Computed values

At the r²SCAN level, a-(SiO2)0.75(SrO)0.25 (remark: a learned potential made the glass) shows a computed E_g including tail states of 4.309 eV. At the r²SCAN level, Mn3Si in Pm-3n shows a V/N of 13 Å3/atom. When Mn3Si (Fm-3m) is measured, the volume is 11.67 Å³/atom (diffraction). According to r2SCAN with HSE06 band edges, a S_Zn center in Zn2OS in I-42d, No. 122 (remark: further charges may be stable) has a zero-phonon line for electron capture in charge state +2 of 1.50 eV, a relaxation energy for electron capture in charge state +2 of 1.48 eV, a mean phonon energy of the q → q − 1 electron-capture transition with q = +2 of 28 meV, a lower limit on the Huang–Rhys factor for electron capture by a center of charge +2 of 52.7 and a classical barrier height E_b for radiationless electron capture at defect charge +2 of 0.00 eV. At the r²SCAN level, Ca3GaP3 in Cmce, No. 64 (T/K = 300) shows a lattice thermal conductivity κ_L of an individual 100 nm crystallite along the a axis of 1.7 W/m·K, a κ_L along b in a single 100 nm grain of 1.9 W/m·K and a c-axis lattice thermal conductivity of a single 100 nm grain of 1.9 W/m·K. At the r2SCAN+rVV10 level, CsOsH2Br8 in P-1, No. 2 shows an electron effective mass of 4.10 m₀. At the r2SCAN with HSE06 band edges level, a N_O center in CaP4O11 in Cmce, No. 64 (16g site at (0.1, 0.01, 0.27)) shows a trap level E_t − E_v (0/-) of 2.56 eV and a trap depth E_c − E_t (0/-) of 4.84 eV. At the r²SCAN level, Y6BiP2S3 in C2/m, No. 12 shows an ε_2^inter(3 eV) of 6.3 and an ε_2^inter(5 eV) of 7.3. According to GGA-PBEsol, V3Pd2 in I4/mmm, No. 139 has a basal-plane ρλ of 7.684 10⁻¹⁶ Ω m², an out-of-plane (c-axis) ρλ product of 17.93 10⁻¹⁶ Ω m², a Poisson's ratio (Hill) of 0.359, a longitudinal sound velocity v_l (polycrystalline) of 5.629 km s⁻¹, a transverse sound velocity v_t of the polycrystalline aggregate of 2.637 km s⁻¹ and a Debye temperature Θ_D from the average sound velocity of 370.2 K. According to AM05, Na3Ba2CaP2Bi in Amm2 has a V/N of 29 Å3/atom. At the r²SCAN level, SrMnIrSi2 in I-4m2, No. 119 shows a net magnetization of 0.35 T and a spin polarisation P(E_F) of 25 %. At the r²SCAN level, BaAuScSe2S in Cmcm, No. 63 shows a V/N of 24 Å3/atom. At the r2SCAN shifted to the HSE06 gap level, Na3Sc2SbS6 in C2/m, No. 12 shows a long-wavelength refractive index of 2.55, an electronic part of the relative permittivity (ε_el) of 6.50, a 589 nm refractive index of 2.78, an optical birefringence (λ → ∞) of 0.281, a birefringence (λ = 589 nm) of 0.417 and an Abbe number of 7.2. At the r2SCAN + spin-orbit coupling level, SrCuScSe2S in Cmcm, No. 63 (remark: The undoped crystal's own electrons and holes change the coefficient by 10 μV/K or more up to 10¹⁸ per cm³ at 900 K, and the second set's often at heavier doping and lower temperature too. Those values hang on the gap, and on giving electrons and holes the same relaxation time. r2SCAN usually makes a gap too narrow. HSE06 gives these bands a gap of 1.57 eV) shows an intrinsic Seebeck coefficient along the a axis at 600 K of -44 μV/K, an intrinsic Seebeck coefficient along the a axis at 900 K of -121 μV/K, an undoped b-axis Seebeck coefficient at 600 K of -170 μV/K, an undoped b-axis Seebeck coefficient at 900 K of -89 μV/K, a S_c (undoped, 600 K) of 38 μV/K and a S_c (undoped, 900 K) of 67 μV/K. According to r²SCAN, BaSr2Al4 in Immm, No. 71 has a magnitude of the Sr quadrupole coupling constant of 8.65 MHz and a highest nuclear quadrupole resonance frequency of strontium of 1.43 MHz. According to r2SCAN+U, O3-type sodium chromite (T/K = 600) has a median group velocity of heat-carrying phonons along the direction of highest thermal conductivity of 3.2 km s⁻¹ and a median relaxation time of heat-carrying phonons along the highest-κ direction of 2.2 ps. According to r²SCAN, RbZnBP2O8 in P-1, No. 2 (T/K = 600) has a lattice thermal conductivity κ_L in the a direction of 1.4 W/m·K, a κ_L along b of 0.87 W/m·K and a κ_L along c of 1.0 W/m·K. According to r2SCAN with HSE06 band edges, a Si_B center in RbZn4(BO3)3 in P2/c, No. 13 (4g site at (0.19, 0.15, 0.95)) (remark: further charges may be stable) has a trap level E_t − E_v (+/-) of 3.46 eV and a trap depth E_c − E_t (+/-) of 1.31 eV. At the r2SCAN+rVV10 with HSE06 band edges level, Pmc21 AlGaN2(100) [wurtzite (11-20)] on P21/c LaTaO4(001) shows a valence band offset of the film with respect to the substrate of 1.86 eV and a conduction band offset of the film with respect to the substrate of 1.25 eV. According to GGA-PBEsol, chalcopyrite silver aluminium selenide (uniaxial strain ∥ [100]: -2%) (remark: without LO-TO splitting) has an ω_max(Γ) of 354 1/cm. At the r²SCAN level, YCu6Ga6 in Immm, No. 71 shows a nearest-neighbour spacing d(Cu–Cu) of 2.51 Å, a minimum copper–gallium bond distance d_min of 2.51 Å, a nearest-neighbour spacing d(Ga–Ga) of 2.57 Å and a minimum yttrium–gallium bond distance d_min of 2.93 Å. At the AM05 level, CdMoF6 in R-3, No. 148 shows a computed energy gap of 0.0 eV. According to r²SCAN, SrPt6Au6 in Immm, No. 71 has a V/N of 18 Å3/atom. According to r²SCAN, Ba4In3Sn in Pmm2, No. 25 has a Drude plasma frequency of 1.51 eV, a root-mean-square Fermi velocity of 2.52 ×10⁵ m/s, a resistivity–mean free path product (ρλ) of 60.5 ×10⁻¹⁶ Ω m², a ħω_p,min of 0.67 eV, a maximum plasma frequency of 1.81 eV and a product of bulk resistivity and mean free path (ρ_0λ) along the optimal axis of 41.0 ×10⁻¹⁶ Ω m². At the a learned potential level, amorphous Si63Al37 oxynitride with 10% N shows a mass per unit volume of 2.528 g/cm3, an atomic number density of 75.545 atoms/nm³ and a mean coordination of the cations of 4.093. At the HSE level, N on O's site in PdTiO4 in I41md (site 8b at 0 0.31 0.99) shows a trap level E_t − E_v (0/-) of 2.15 eV and a trap depth E_c − E_t (0/-) of 0.01 eV. According to PET-OMat-S (machine-learned potential), Ti4MoWAl6 in C2/m, No. 12 (uniaxial strain ∥ [010]: -0.8%) has a minimum optical phonon frequency ω_min at the Γ point (imaginary modes negative) of 115.3 1/cm. According to r²SCAN, Sr3Cu2Zn9 in Immm, No. 71 has an intensity reflection coefficient at 450 nm of 57 %, an intensity reflection coefficient at 550 nm of 64 %, an intensity reflection coefficient at 633 nm of 66 % and an intensity reflection coefficient at 650 nm of 65 %. According to r2SCAN+rVV10, NpBrCl2 in Cc has a formation energy relative to the convex hull of 125 meV per atom, a cohesion energy of 4.47 eV/atom, a theoretical density of 4.89 g/cm3 and a formation energy with SOC of -2.155 eV/atom. According to anisotropic Eliashberg theory in r2SCAN, La2PdGa3 in Pmc2_1, No. 26 (spin-orbit: if heavy) has an anisotropic Eliashberg T_c (r2SCAN, with any spin-orbit correction) of 3.3 K. At the r²SCAN level, K2NaZnF6 in Fm-3m shows a Curie point T_c of 102 K, a T_MF of 127 K, a Curie–Weiss θ of 127 K and a magnon band width of 87 meV. According to r²SCAN, Ba3Zn9In2 in Immm, No. 71 has an unscreened Drude plasma frequency ħω_p of 3.48 eV, a lowest unscreened intraband plasma energy over electric-field directions of 2.96 eV, a ħω of the lowest plasmon of 10.65 eV, a plasmonic figure of merit −ε′/ε″ at 633 nm of 0.29, a solar absorptance at zero transmittance of 33 % and a light transmittance τ_v of a 10 nm layer of 20 %. At the GGA-PBEsol level, covellite CuS in P63/mmc shows a mean density of states in a window of roughly ±0.4 eV centred on E_F of 0.318 states/eV per atom.